[r2SCAN] CaRu0.5Rh0.5O3 [Pnma], random alloy: cell volume per atom = 11 Å³ per atom
[HSE06] BaPdTeO6 [P312], N(O): (0/1-) level relative to the valence band maximum = 2.55 eV, (0/1-) level's depth below the conduction band minimum = 0.77 eV
[r²SCAN + SOC] Sr(BF4)2 [P-3m1], positive charge carriers (holes) (remark: The holes are so heavy that they may hop rather than move in bands, which the calculation assumes): thermoelectric power at 900 K and a carrier density of 1e+18 cm⁻³ = 915 μV/K, thermoelectric power at 900 K and a carrier density of 1e+19 cm⁻³ = 716 μV/K, thermoelectric power at 900 K and a carrier density of 1e+20 cm⁻³ = 518 μV/K, thermoelectric power at 900 K and a carrier density of 1e+21 cm⁻³ = 320 μV/K
[r2SCAN] Ca2BN2H [Pnma], (100) surface, ending in Ca over H: empty surface state depth below E_C = 1.35 eV, mean in-plane tensile surface stress = -0.7 N/m
[r²SCAN+rVV10] RhIn6Sb2 [P-62m]: NN Rh–In separation = 2.80 Å, NN In–Sb separation = 3.02 Å
[r²SCAN+U] wurtzite MnO [P63mc]: lattice vibrational free energy at 50 K = 54 meV per atom, lattice vibrational free energy at 100 K = 52 meV per atom, lattice vibrational free energy at 200 K = 40 meV per atom, lattice vibrational free energy at 298 K = 19 meV per atom, lattice vibrational free energy at 600 K = -82 meV per atom, lattice vibrational free energy at 1000 K = -273 meV per atom
[r²SCAN+rVV10] PtAsSe4 [C2/m]: orbital-resolved DOS at E_F for Pt 5d (eV⁻¹ per Pt atom) = 0.27, orbital-resolved DOS at E_F for As 4s (eV⁻¹ per As atom) = 0.34, orbital-resolved DOS at E_F for As 4p (eV⁻¹ per As atom) = 0.050, orbital-resolved DOS at E_F for Se 4p (eV⁻¹ per Se atom) = 0.45
[rev-vdW-DF2] Zr2AuAg [Cmmm]: density of electronic states g(E) within roughly 0.2 eV on either side of the Fermi level = 1.005 states/eV per atom, average Fermi velocity = 5.069 10⁵ m/s
[r²SCAN+U+rVV10 shifted to the HSE06 gap] FrTiBr3 [C2/m]: theoretical absorption edge offset above E_g = 0.30 eV, direct-transition absorption onset at α = 10 × 10⁴ cm⁻¹ = 2.69 eV, α_dir(589 nm) = 0.00 per μm, photovoltaic efficiency limit of a 0.5 μm film from direct optical transitions = 9.2 %
[r²SCAN+rVV10] Ba2P7Br [P21/m]: rigidity modulus = 19.2 GPa, Young's modulus (Y) = 48.6 GPa, Poisson's ratio = 0.27, volumetric mass density = 3.70 g cm⁻³, bulk modulus (K) = 34.5 GPa, Ranganathan–Ostoja-Starzewski anisotropy index = 0.18
[PBEsol] HgAlBSnO6 [R3]: theoretical lowest direct bandgap = 1.498 eV
[PBEsol] ZnAl2Se4 [I-42m], +2% biaxial strain in the (110) plane: lowest zone-centre optic mode frequency (negative when imaginary) = 85.02 cm^-1
[r2SCAN] CrTi2S4 [C2/m]: mean Bader basin volume V_Bader of Cr = 10.2 Å3, mean Bader basin volume V_Bader of Ti = 9.3 Å3, mean Bader basin volume V_Bader of S = 22.6 Å3
[r2SCAN] La5CuTi2O7S5 [Pnma]: E(VB) − E(VB−1) = 0.00 eV
[r²SCAN+rVV10 shifted to the HSE06 gap] HgPu2Br6 [C2/m]: n(0) = 1.92, high-frequency dielectric constant = 3.68, 589 nm refractive index = 2.11, long-wavelength birefringence = 0.075, birefringence Δn at 589 nm = 0.184, direct-transition absorption onset at α = 1 × 10⁴ cm⁻¹ = 2.10 eV
[r2SCAN] Ca2AgGa5 [Cmcm]: reflectance (λ = 450 nm) = 62 %, reflectance (λ = 550 nm) = 59 %, reflectance (λ = 633 nm) = 62 %, reflectance (λ = 650 nm) = 62 %
[r²SCAN+rVV10 with HSE06 band edges] cubic Sc3InN(100)/tetragonal Ba3SiO5(001) contact (remark: this method failed a lab check: a barrier's change between two metals on one substrate): Schottky barrier to the conduction band = 2.08 eV, Schottky barrier to the valence band = 2.86 eV
[r2SCAN] La2Ir3CuGe4 [P-4m2]: main component V_zz of the EFG tensor at La = 6.02 ×10²¹ V/m², asymmetry parameter of the electric field gradient at La = 0.78, magnitude of the La quadrupole coupling constant = 30.0 MHz, max. NQR freq. (La) = 6.00 MHz, main component V_zz of the EFG tensor at Cu = 3.05 ×10²¹ V/m², asymmetry parameter of the electric field gradient at Cu = 0.00
[r²SCAN+rVV10] KCaSbI6 [P312]: hull distance = 33 meV per atom, atomization energy per atom = 2.76 eV/atom, volumetric mass density = 4.04 g cm⁻³, formation enthalpy with spin-orbit coupling = -1.113 eV/atom
[HSEsol] NbRhGe [F-43m]: cell volume per atom = 17 Å³ per atom
[AFQMC, under hydrostatic pressure] CaGeO3 perovskite [Pnma], on the r2SCAN structure (remark: in a supercell of 20 atoms, carried to the infinite crystal by the RPA): compression modulus = 207 GPa [expt.: bulk modulus 194 GPa (orthorhombic perovskite, single crystal, high-pressure single-crystal X-ray diffraction)]
[r2SCAN] Y6NiSn2 [P-62m]: resistivity–mean free path product along the worst axis = 80.1 ×10⁻¹⁶ Ω m², transport spin polarisation = 14 %
[r2SCAN] LaPt3As [I4mm]: plasma frequency ω_p = 3.68 eV, Fermi-surface rms average of v_F = 4.63 ×10⁵ m/s, product of electrical resistivity ρ and carrier mean free path λ = 17.6 ×10⁻¹⁶ Ω m², ħω_p,min = 3.58 eV, max. plasma freq. = 3.86 eV, resistivity–mean free path product along the best axis = 17.4 ×10⁻¹⁶ Ω m²
[r²SCAN+rVV10] AlSb [F-43m], at 600 K: third- to second-order force ratio F_3/F_2 in percent at classical thermal displacements = 24, four-phonon share of heat-carrying phonon scattering in per cent = 32, percentage of κ_lat carried by phonon coherences = 1